Simulation summary

According to PET-OMAD-S (machine-learned potential), rock-salt BaO (Fm-3m) (remark: without LO-TO splitting) has a top optical phonon of 85 cm⁻¹. As measured, it has a highest zone-centre phonon of 146 cm⁻¹ (infrared TO mode). At the PET-MAD-S 1.6 (machine-learned potential) level, GaB6As5Sb2 (R3m) (remark: without LO-TO splitting) shows a top optical phonon of 684 cm⁻¹. At the r2SCAN+rVV10 level, Sc2(CN2)3 (C2/m) (remark: without LO-TO splitting) shows a top optical phonon of 2169 cm⁻¹. At the PET-MAD-S 1.6 (machine-learned potential) level, HfMoC (hafnium molybdenum carbide) (P3m1) (remark: without LO-TO splitting) shows a top optical phonon of 605 cm⁻¹. At the DFT (r2SCAN) level, intermetallic TaNb2 (I4/mmm) (remark: without LO-TO splitting) shows a top optical phonon of 193 cm⁻¹. At the DFT-PBEsol level, InGaN2 (P-4m2) (remark: without LO-TO splitting) shows a top optical phonon of 611 cm⁻¹. At the PET-OMAD-S (machine-learned potential) level, YAg2Al (Fm-3m) (remark: without LO-TO splitting) shows a top optical phonon of 198 cm⁻¹. According to hybrid DFT (HSE06), K2NaInF6 (Fm-3m) (remark: without LO-TO splitting) has a top optical phonon of 528 cm⁻¹.